Formula; Space group; Functional; Calculated direct-gap volume deformation potential a_V [eV]; Bulk modulus [GPa]; experiment
GeTa(PO4)3; R3c, rhombohedral; DFT-r2SCAN; 0.13; 92.1; -
Ba2AgO2F; R-3m, rhombohedral; DFT-r2SCAN; 1.71; 48.3; -
Sr2ZnP2; Cmc21; r²SCAN+rVV10; -2.44; 51.4; -
Ca2InS4; P-1; DFT-r2SCAN; 0.08; 38.4; -
CaSiN2; Pna21, orthorhombic; DFT-r2SCAN; -7.10; 129; -
MgScAlO4; R3m; DFT-r2SCAN; -6.65; 180; MgScAlO4 (rhombohedral YbFe2O4-type layered, R-3m): bulk modulus = 143 GPa (300 K, high-pressure synchrotron powder XRD)